Computed values

With r2SCAN+rVV10, we obtain for amorphous Si0.8La0.15Zr0.05O1.06N0.57 (remark: a learned potential made the glass) a vibrational entropy at 300 K of 1.72 k_B per atom and a phonon zero-point energy of 98.3 meV per atom. Calculations on PaSi2 in #191 with DFT-r2SCAN yield a ΔE_hull of 0.0 meV per atom, an atomisation energy per atom of 5.76 eV atom⁻¹, a total density of states (TDOS) at EF of 0.93 per eV per atom, a γ_band of 6.60 mJ/(mol K²), a theoretical density of 8.62 g cm⁻³ and a SOC-corrected formation energy of -0.547 eV atom⁻¹. Calculations on Pd5InBi2 in #139 with DFT-r2SCAN yield a ΔE_hull of 108 meV per atom, an atomisation energy per atom of 3.73 eV atom⁻¹, a total density of states (TDOS) at EF of 0.33 per eV per atom, a γ_band of 6.24 mJ/(mol K²), a theoretical density of 11.85 g cm⁻³ and a SOC-corrected formation energy of -0.252 eV atom⁻¹. With r2SCAN+rVV10, we obtain for Zr5P2S4 in #166 a ΔE_hull of 84 meV per atom, an atomisation energy per atom of 6.18 eV atom⁻¹, a total density of states (TDOS) at EF of 0.29 per eV per atom, a γ_band of 7.6 mJ/(mol K²) and a theoretical density of 5.04 g cm⁻³. With DFT-r2SCAN, we obtain for Sc2Zn in P63/mmc a ΔE_hull of 33 meV per atom, an atomisation energy per atom of 3.44 eV atom⁻¹, a total density of states (TDOS) at EF of 0.28 per eV per atom, a γ_band of 1.98 mJ/(mol K²) and a theoretical density of 4.22 g cm⁻³. Experimentally, MnSb (P63/mmc) has a standard entropy of 92.5 J/(mol K) (hexagonal, 298 K). Calculations on NiAs-type MnSb in P63/mmc with DFT-r2SCAN yield a phonon entropy at 50 K of 9.6 J/(mol K), a phonon entropy at 100 K of 28.8 J/(mol K), a phonon entropy at 200 K of 57.6 J/(mol K), a phonon entropy at 298 K of 76.4 J/(mol K), a phonon entropy at 600 K of 110.6 J/(mol K) and a phonon entropy at 1000 K of 135.8 J/(mol K). Calculations on amorphous Mg38Al31Si20Na11 oxide with r2SCAN+rVV10 (remark: a learned potential made the glass) yield a vibrational entropy at 300 K of 1.86 k_B per atom and a phonon zero-point energy of 85.5 meV per atom. With DFT-r2SCAN, we obtain for Mg2Ni3Zn in R-3m a ΔE_hull of 5 meV per atom, an atomisation energy per atom of 3.35 eV atom⁻¹, a total density of states (TDOS) at EF of 0.73 per eV per atom, a γ_band of 10.38 mJ/(mol K²) and a theoretical density of 5.97 g cm⁻³. With DFT-r2SCAN, we obtain for Ta3V2Ga3 in #193 a ΔE_hull of 2 meV per atom, an atomisation energy per atom of 5.55 eV atom⁻¹, a total density of states (TDOS) at EF of 0.45 per eV per atom, a γ_band of 8.56 mJ/(mol K²), a theoretical density of 11.41 g cm⁻³ and a SOC-corrected formation energy of -0.339 eV atom⁻¹. Calculations on Li3Y3HfS8 in #166 with DFT-r2SCAN yield a phonon entropy at 50 K of 34 J/(mol K), a phonon entropy at 100 K of 126 J/(mol K), a phonon entropy at 200 K of 306 J/(mol K), a phonon entropy at 298 K of 436 J/(mol K), a phonon entropy at 600 K of 686 J/(mol K) and a phonon entropy at 1000 K of 874 J/(mol K). With DFT-r2SCAN, we obtain for MgRh2Al in #225 a ΔE_hull of 0.0 meV per atom, an atomisation energy per atom of 4.94 eV atom⁻¹, a total density of states (TDOS) at EF of 0.27 per eV per atom, a γ_band of 2.52 mJ/(mol K²) and a theoretical density of 7.74 g cm⁻³. With PBEsol+DMFT, we obtain for TiMo3SSe7 in #6 a coefficient of the T-linear term in the electronic heat capacity of 9.58 mJ/(mol K²). With DFT-r2SCAN, we obtain for Ag6Zn2Al3 in #166 a ΔE_hull of 39 meV per atom, an atomisation energy per atom of 2.83 eV atom⁻¹, a total density of states (TDOS) at EF of 0.30 per eV per atom, a γ_band of 7.7 mJ/(mol K²) and a theoretical density of 7.97 g cm⁻³. With DFT-r2SCAN, we obtain for La3ONSe2 in #12 a molar heat capacity at constant volume at 50 K of 54.6 J/(mol K), a molar heat capacity at constant volume at 100 K of 105.0 J/(mol K), a molar heat capacity at constant volume at 200 K of 144.2 J/(mol K), a molar heat capacity at constant volume at 298 K of 158.9 J/(mol K), a molar heat capacity at constant volume at 600 K of 170.1 J/(mol K) and a molar heat capacity at constant volume at 1000 K of 172.9 J/(mol K). Calculations on SrCeN2 in R-3m with DFT-r2SCAN yield a phonon entropy at 50 K of 8.0 J/(mol K), a phonon entropy at 100 K of 31.6 J/(mol K), a phonon entropy at 200 K of 76.8 J/(mol K), a phonon entropy at 298 K of 110.4 J/(mol K), a phonon entropy at 600 K of 175.6 J/(mol K) and a phonon entropy at 1000 K of 225.6 J/(mol K). Experimentally, unstrained NbO (ordered defect NaCl, Pm-3m) has a Sommerfeld coefficient of 2.48 mJ/(mol K²). Calculations on niobium monoxide (NbO) in #221 (+3% biaxial strain in the (110) plane) with PBEsol+DMFT yield a coefficient of the T-linear term in the electronic heat capacity of 3.232 mJ/(mol K²). With DFT-r2SCAN, we obtain for Ba2Pd4ZnGe3 in #115 a ΔE_hull of 64 meV per atom, an atomisation energy per atom of 4.02 eV atom⁻¹, a total density of states (TDOS) at EF of 0.56 per eV per atom, a γ_band of 13.3 mJ/(mol K²) and a theoretical density of 7.78 g cm⁻³. Calculations on SrMg2PtSi in #107 with DFT-r2SCAN yield a ΔE_hull of 68 meV per atom, an atomisation energy per atom of 3.76 eV atom⁻¹, a total density of states (TDOS) at EF of 0.35 per eV per atom, a γ_band of 4.10 mJ/(mol K²), a theoretical density of 5.39 g cm⁻³ and a SOC-corrected formation energy of -0.636 eV atom⁻¹. With a learned potential, harmonic, at constant volume, without any electrons' part, on a structure that the potential relaxed and DFT didn't, we obtain for DyCo3Si2 in Imma a harmonic heat capacity at 298 K by a learned potential of 130.8 J/(mol K). Experimentally, Sr2RhO4 (I41/acd) has a Sommerfeld coefficient of 17.71 mJ/(mol K²) (from 1.5 to 7 K, from the heat capacity, on a single crystal). Calculations on distrontium rhodate (Sr2RhO4) in #139 with PBEsol+DMFT at 600 K yield a share of the density of states projected onto magnetic ions at the poorer gap edge in dynamical mean-field theory (0 if there is no gap or a wide band sets it) of 0.00 % and an electronic heat capacity coefficient by DMFT of 18.13 mJ/(mol K²). With PBEsol+DMFT, we obtain for Ti2TaVN2 in #99 (-1.5% biaxial strain in the (100) plane) a coefficient of the T-linear term in the electronic heat capacity of 8.874 mJ/(mol K²). With first-order quasi-harmonic phonons in HSE06 (with r2SCAN's k-mesh correction), we obtain for ordered ZrGe0.25Si0.75 in #11 a HSE06 direction-averaged linear CTE at 300 K of 7.4 ppm/K, a HSE06 mean CLTE, 300 K to 1000 K of 8.1 ppm/K, a thermodynamic Grüneisen parameter at 300 K calculated with the HSE06 hybrid functional of 1.57, an isochoric temperature derivative of pressure at 300 K from the HSE06 hybrid functional of 3.27 MPa/K, a Reuss bound on the bulk modulus at 300 K calculated with the HSE06 hybrid functional of 144.4 GPa and a constant-pressure heat capacity Cp at 300 K (HSE06) of 45.0 J/(mol K). With DFT-r2SCAN, we obtain for SrLaO2(O2) in #8 a molar heat capacity at constant volume at 50 K of 30.6 J/(mol K), a molar heat capacity at constant volume at 100 K of 72.0 J/(mol K), a molar heat capacity at constant volume at 200 K of 112.2 J/(mol K), a molar heat capacity at constant volume at 298 K of 127.2 J/(mol K), a molar heat capacity at constant volume at 600 K of 141.6 J/(mol K) and a molar heat capacity at constant volume at 1000 K of 146.4 J/(mol K). With DFT-r2SCAN, we obtain for RhPd5Pt4 in C2/m a ΔE_hull of 10 meV per atom, an atomisation energy per atom of 4.89 eV atom⁻¹, a total density of states (TDOS) at EF of 1.36 per eV per atom, a γ_band of 32.0 mJ/(mol K²), a theoretical density of 15.66 g cm⁻³ and a SOC-corrected formation energy of -0.028 eV atom⁻¹. Calculations on FrUSe2 in #194 with r2SCAN+rVV10 yield a ΔE_hull of 0.0 meV per atom, a total density of states (TDOS) at EF of 0.10 per eV per atom, a γ_band of 1.00 mJ/(mol K²), a theoretical density of 7.46 g cm⁻³ and a SOC-corrected formation energy of -1.557 eV atom⁻¹. Calculations on ZrNbGe2Sb2 in #99 (-1% biaxial strain in the (001) plane) with PBEsol+DMFT yield a coefficient of the T-linear term in the electronic heat capacity of 4.026 mJ/(mol K²). With PBEsol+DMFT, we obtain for W2V2CN3 in #6 (on the lattice of Nb2V2CN3) a coefficient of the T-linear term in the electronic heat capacity of 12.448 mJ/(mol K²). Calculations on amorphous Fe54Co18Ta18B10 (at.%) with DFT-r2SCAN (remark: a learned potential made the glass) yield a vibrational entropy at 300 K of 3.54 k_B per atom and a phonon zero-point energy of 40.5 meV per atom. With PBEsol+DMFT, we obtain for V2SSeTe2 in R3m a coefficient of the T-linear term in the electronic heat capacity of 47.820 mJ/(mol K²). With DFT-r2SCAN, we obtain for SrIrZn2Ga in #123 a ΔE_hull of 19 meV per atom, an atomisation energy per atom of 3.39 eV atom⁻¹, a total density of states (TDOS) at EF of 0.36 per eV per atom, a γ_band of 4.25 mJ/(mol K²), a theoretical density of 7.19 g cm⁻³ and a SOC-corrected formation energy of -0.449 eV atom⁻¹. Calculations on NiAl:Fe,Ga (4 Fe_Ni per 10 Ni sites, 5 Ga_Al per 10 Al sites) with DFT-r2SCAN (remark: it fails the test of stability) yield a volume change relative to the constituent elements of -14.55 %, a formation energy relative to the pure elements of -0.3461 eV/atom and an energy relative to competing phases of 0.0955 eV/atom. With DFT-r2SCAN, we obtain for KH3PO3F in #14 a phonon entropy at 50 K of 23.4 J/(mol K), a phonon entropy at 100 K of 62.1 J/(mol K), a phonon entropy at 200 K of 122.4 J/(mol K), a phonon entropy at 298 K of 167.4 J/(mol K), a phonon entropy at 600 K of 269.1 J/(mol K) and a phonon entropy at 1000 K of 361.8 J/(mol K).